antiperovskite Mn3IrN (Pm-3m) by r2SCAN meta-GGA -> volume scaling exponent of the magnetic moment 0.77, bulk modulus B 175 GPa
LaCr4C4 (I4/m, No. 87) by r2SCAN meta-GGA -> volume scaling exponent of the magnetic moment 3.04, bulk modulus B 172 GPa
La6Co2N (C2/m, No. 12) by r2SCAN+rVV10 -> volume scaling exponent of the magnetic moment 2.85, bulk modulus B 23.8 GPa
C15 GdFe2 (Fd-3m) by r2SCAN meta-GGA -> volume scaling exponent of the magnetic moment 0.38, bulk modulus B 101 GPa [measured: bulk modulus = 104 GPa (powder, energy-dispersive XRD in diamond anvil cell)]
V3Ga4 (P4/nmm, No. 129) by r2SCAN meta-GGA -> volume scaling exponent of the magnetic moment 2.24, bulk modulus B 114 GPa
Ba3ZrRu2O9 (P63/mmc) by r2SCAN meta-GGA -> volume scaling exponent of the magnetic moment 0.18, bulk modulus B 143 GPa
Ba4GaGe3 (Pmm2, No. 25) by r2SCAN meta-GGA -> volume scaling exponent of the magnetic moment -0.42, bulk modulus B 30.1 GPa
Ba2Fe4AsP3 (Amm2) by r2SCAN meta-GGA -> volume scaling exponent of the magnetic moment 0.78, bulk modulus B 62.5 GPa
CaLa2Al (P4/mmm) by r2SCAN meta-GGA -> volume scaling exponent of the magnetic moment 1.19, bulk modulus B 27.2 GPa
Ti6CoRh (I4/mmm, No. 139) by r2SCAN meta-GGA -> volume scaling exponent of the magnetic moment 3.21, bulk modulus B 138 GPa
ordered Sr1.5Ca0.5Ga (Immm, No. 71) by r2SCAN meta-GGA -> volume scaling exponent of the magnetic moment 1.11, bulk modulus B 22.4 GPa
Ba6Sb3O (Cmc2_1, No. 36) by r2SCAN+rVV10 -> volume scaling exponent of the magnetic moment -0.40, bulk modulus B 25.0 GPa